Simulation summary

We ran r²SCAN on a slab model of the (100) surface of Y3Sc7 (about 8 Å thick ({110} on the underlying cubic axes), with Zr for the outermost Sc) and found that its DOS within ~0.2 eV of EF is 1.605 states/eV per atom. When Cu_i in γ-TeO2 is calculated with r2SCAN with HSE06 band edges, the no. of unpaired electrons for defect charge +3 is 0.00, the no. of unpaired electrons for defect charge +2 is 1, the no. of unpaired electrons for defect charge +1 is 0.00 and the no. of unpaired electrons for defect charge -1 is 0.00. When hexagonal K2MnF6 is calculated with r2SCAN+U, the K phonon band center is 119 cm-1, the Mn phonon band center is 386 cm-1 and the F phonon band center is 303 cm-1. We ran r2SCAN+U on BaCu2O4 (space group Imma) and found that its average volume per atom is 15.7 Å3/atom. When K2Th(BO3)2 (space group R-3m) is calculated with r2SCAN shifted to the HSE06 gap, the index of refraction at 589 nm for light polarized perpendicular to the c-axis is 1.71 and the nc(589 nm) is 1.65. When Ni3O(OH)4 (space group Pnma) is calculated with r2SCANh, the average volume per atom is 9.0 Å3/atom. When Fe3Si (space group Fm-3m) (-1.6% uniaxial strain along [001]) is calculated with LDA+SOC, the DOS within ~0.2 eV of EF is 0.989 states/eV per atom, the highest spin moment of any atom is 2.422 μB and the highest atom-resolved orbital moment mL in absolute value is 0.051 μB. When unstrained Fe3Si (DO3 ordered, Fm-3m) is measured, the ordered moment is 1.35 μB (for Fe, polarized neutron diffraction). When Sm2OSeF2 (space group P63/m) (at 300 K) is calculated with r²SCAN, the upper cut-off frequency enclosing 50% of the integrated spectral thermal conductivity κ(ω) for 100 nm grains is 69 cm-1 and the upper cut-off frequency enclosing 90% of the integrated spectral thermal conductivity κ(ω) for 100 nm grains is 144 cm-1. When amorphous ZTO (Zn:Sn = 52:48) is calculated with r2SCAN+rVV10 (remark: a learned potential made the glass), the minimum thermal conductivity κ_min at 300 K from the Cahill model is 0.98 W/(m·K), the Cahill-Pohl minimum thermal conductivity at high temperature is 1.1 W/(m·K), the longitudinal sound speed cL is 5.32 km/s and the shear wave velocity is 2.68 km/s. We ran r2SCAN with HSE06 band edges on Al_i in Ca3Al2O6 (space group I4/mmm) (remark: further charges may be stable) and found that its zero-phonon transition energy for hole capture by the q = +2 defect is 3.22 eV, its lattice relaxation energy for hole capture by the +2 charge state is 1.21 eV, its average phonon energy ⟨ħω⟩ for hole trapping at a defect of charge +2 is 71 meV, its lower bound on the Huang–Rhys factor S for hole capture in charge state +2 is 17.1, its classical activation barrier to radiationless hole capture at a centre of charge +2 is 0.83 eV and its luminescence peak if a centre of charge +2 captures a hole radiatively is 2.00 eV. When PdPtAuTe4 (space group Imma) is calculated with r2SCAN+rVV10, the real part of the relative permittivity at 633 nm is 0.75 and the optical dielectric constant (imaginary part, 633 nm) is 15. We ran r2SCAN+rVV10 on Li2CaNpTe4 (space group P2/m) and found that its ΔE_hull is 71 meV/atom, its cohesive energy (E_coh) is 3.85 eV per atom, its density is 5.73 g/cc and its formation energy per atom including spin-orbit coupling is -1.295 eV per atom. When NaB13C2 (space group Imma) is calculated with r²SCAN, the heat of formation is -0.19 eV per atom. We ran r2SCAN+U and HSE06 on La2AlCrO6 (space group C2/m) and found that its ε(0) is 24.3. We ran r²SCAN on Hf2ZrCoIr2Al3 (space group Amm2) and found that its density of states at the Fermi energy including spin-orbit interaction is 0.47 per eV per atom and its E_coh (SOC) is 5.93 eV per atom. We ran r²SCAN on CuScAs2O7 (space group C2) and found that its elastic constant C11 is 162 GPa, its elastic constant C12 is 70.0 GPa, its elastic constant C13 is 87.1 GPa, its elastic constant C22 is 160 GPa, its elastic constant C23 is 110 GPa and its elastic constant C33 is 194 GPa. When the Ca_Ga-Li_Ga associate in beta-Ga2O3 (space group C2/m) is calculated with PBE0, the (0/-) CTL above the VBM is 2.03 eV, the (-/2-) CTL above the VBM is 2.58 eV and the (2-/3-) CTL above the VBM is 2.99 eV. We ran r2SCAN with HSE06 band edges on Si(001) with a Ru2Si overlayer, with N segregated at the interface (remark: this method failed its lab check) and found that its n-type barrier height is 0.80 eV and its p-type barrier height is 0.32 eV. We ran mBEEF on CaMn2NP (space group Cmcm) and found that its magnetic moment is 0.64 Bohr magnetons per atom. When CuInSn2O6 (space group R3) is calculated with OFR2 (remark: doubtful: the average over energy may be far from the value at the Fermi level itself, and can even change the other way), the DOS within ~0.2 eV of EF is 0.744 states/eV per atom. When CoNbTe2 (space group Cmce) is calculated with r2SCAN+rVV10, the calculated Eg^SOC is 0.00 eV. We ran LDA on CdSbP (space group C2) (+0.5% uniaxial strain along [100]) and found that its lowest optical-branch frequency at the BZ center (negative for an imaginary mode) is 46.31 cm-1. When Sc3RhIn2Al3 (space group P-62m) is calculated with r²SCAN, the ωp is 3.20 eV, the square root of the mean-square Fermi velocity is 5.06 ×10⁵ m/s, the figure of merit ρ0λ is 25.0 ×10⁻¹⁶ Ω m², the lowest plasma frequency ωp is 3.14 eV, the plasma frequency along the direction where it is highest is 3.23 eV and the ρλ product along the best axis is 23.9 ×10⁻¹⁶ Ω m². When BaAu3In (space group Cmcm) is calculated with r²SCAN, the average volume per atom is 25.7 Å3/atom. We ran r2SCAN+rVV10 shifted to the HSE06 gap on K2NaBP2 (space group C2/m) and found that its refractive index n along [010] at λ = 589 nm is 2.03, its n(589 nm, E ⊥ ab) is 2.48 and its refractive index at 589 nm for light polarized along a is 2.68. We ran AM05 on TaNbGe (space group I4mm) (on the lattice of TaNbSn) and found that its DOS within ~0.2 eV of EF is 0.551 states/eV per atom and its average band velocity magnitude at EF is 4.483 10⁵ m/s. When tetragonal zircon BiVO4 (space group I41/amd) (+1.5% uniaxial strain along [001]) is calculated with PET-OMAD-S (machine-learned potential), the average volume per atom is 14.3 Å3/atom. In experiments on unstrained BiVO4 (I41/amd), the volume is 14.63 Å³/atom (diffraction). We ran PBEsol+DMFT on Cu_Mg in MgV2O4 (space group I41/amd) (1 in 4) (remark: not the ground state) and found that its largest persistent d-electron local moment in the paramagnet is 1.792 μB and its maximum short-time (τ = 0) d-shell moment is 2.073 μB. We ran r²SCAN on Am5Ru2O12 (space group C2/m) and found that its Am 6d electron count per atom (filled states) is 1.2, its americium 6d band centre (filled states only, Fermi level at zero) is -4.58 eV, its Am 5f electron count per atom (filled states) is 6.1, its americium 5f band centre (filled states only, Fermi level at zero) is -1.02 eV, its Ru 4d electron count per atom (filled states) is 6.0 and its ruthenium 4d band centre (filled states only, Fermi level at zero) is -3.88 eV. We ran r²SCAN on MnCoFe2Al8 (space group P4/mmm) (1 + 1 superlattice) and found that its DOS within ~0.4 eV of EF is 0.291 states/eV per atom, its spin polarization near EF is -25.45 % and its highest spin moment of any atom is 2.833 μB. When Mg2MnO2(BO3) (space group Pbam) is calculated with r2SCAN+U, the minimum B–O interatomic distance is 1.38 Å, the minimum Mn–O interatomic distance is 1.92 Å and the minimum Mg–O interatomic distance is 2.00 Å. When RbYScBr6 (space group P-31c) is calculated with r2SCAN+rVV10, the magnetic moment is 0.11 Bohr magnetons per atom.